* silver subfluoride (Ag₂F), +2% [11̄00] uniaxial strain: MACE-MPA-0 (machine-learned potential) lowest optical-branch frequency at the BZ center (negative for an imaginary mode) 78.58 cm-1
* MgAgAs-type LuNiSb: DFT-PBEsol lowest optical-branch frequency at the BZ center (negative for an imaginary mode) 161.4 cm-1, average lattice thermal conductivity at room temperature 12.13 W/m·K, mean κ_lat of the monoisotopic crystal at room temperature 12.32 W/m·K [experimental value: thermal conductivity = 5.9 W/(m K) (polycrystal, 300 K, less the electrons' part, laser flash)]
* CdHgTe2 (space group P-4m2): DFT-r2SCAN lowest optical-branch frequency at the BZ center (negative for an imaginary mode) 23.05 cm-1
* BeZnS2 (space group P-4m2): DFT-PBEsol lowest optical-branch frequency at the BZ center (negative for an imaginary mode) 144.2 cm-1, average high-frequency dielectric constant 5.750, long-wavelength refractive index n∞ averaged over polarisation directions 2.398, birefringence Δn (ne − no) 0.026